r2SCAN run on carbon (C) (Fd-3m) finished: volume = 5.7 Å³/atom; vs measured: volume = 5.67 Å³/atom (323 K, diffraction)
PBE+D3 run on cubic boron monoarsenide, -2.4% biaxial strain in the (001) plane finished: volume = 13.2 Å³/atom; vs measured: unstrained BAs (F-43m): volume = 13.63 Å³/atom (diffraction)
r2SCAN+rVV10 run on La3MgBi5 (P63/mcm) finished: volume = 30.2 Å³/atom
vdW-DF-C09 run on tetragonal diplatinum silicide, +1.5% uniaxial strain along [100] finished: volume = 15.6 Å³/atom; vs measured: unstrained Pt2Si (I4/mmm): volume = 15.49 Å³/atom (diffraction)
r2SCAN run on HfPt5 (F-43m) finished: volume = 16.6 Å³/atom
PBEsol run on Al2NP (R-3m) finished: volume = 11.8 Å³/atom
r2SCAN run on CuGaO4Zn2 (P-3m1) finished: volume = 11.4 Å³/atom
PET-MAD-S 1.6 (machine-learned potential) run on hexagonal lanthanum sesquioxide (P-3m1), -2% biaxial strain in the (0001) plane finished: volume = 16.0 Å³/atom; vs measured: unstrained La2O3 (Ia-3): volume = 18.62 Å³/atom (diffraction)